Simulation summary

[r2SCAN] hexagonal tantalum cobalt boride (Ta3CoB5) in P-62c: bulk modulus = 306 GPa
[rVV10] zinc-blende aluminum antimonide: bulk modulus = 49 GPa [experimental value: bulk modulus = 59.3 GPa (single crystal, 300 K)]
[r²SCAN+rVV10] α-hafnium oxide phosphate: bulk modulus = 90 GPa
[r²SCAN+rVV10] tetragonal NdSbSe in P4/nmm: bulk modulus = 73 GPa
[PET-OMat-S+D3(BJ) (machine-learned potential)] triclinic zinc mercury selenide (Zn2HgSe3) in P1: bulk modulus = 58 GPa
[r2SCAN] Ca2AgAu2Zn in Ibam: bulk modulus = 61 GPa
[r2SCAN] tetragonal SrAu4GaAl8 intermetallic in P4mm: bulk modulus = 99 GPa
[r2SCAN] open-framework silicon (Si24): bulk modulus = 84 GPa [experimental value: bulk modulus = 91 GPa (powder, synchrotron X-ray diffraction in a diamond anvil cell)]
[r²SCAN+rVV10] C26H36N4O8Zn in P-1: bulk modulus = 14 GPa
[r2SCAN] monoclinic calcium protactinium nitride (Ca2PaN3) in C2/m: bulk modulus = 131 GPa
[r2SCAN] monoclinic bismuth vanadium oxide (Bi4V2O11) in P21/c: bulk modulus = 49 GPa
[HSE06] BiCuO2 in R-3m: bulk modulus = 109 GPa
[r2SCAN] trigonal CaGeSeO6 in P-31c: bulk modulus = 128 GPa
[r2SCAN] orthorhombic scandium platinum oxide (Sc3PtO) in Cmcm: bulk modulus = 128 GPa
[r²SCAN+rVV10] triclinic C14H26CdN2O12 in P-1: bulk modulus = 18 GPa
[r2SCAN] Cs2NaAl3F12 in R-3m: bulk modulus = 55 GPa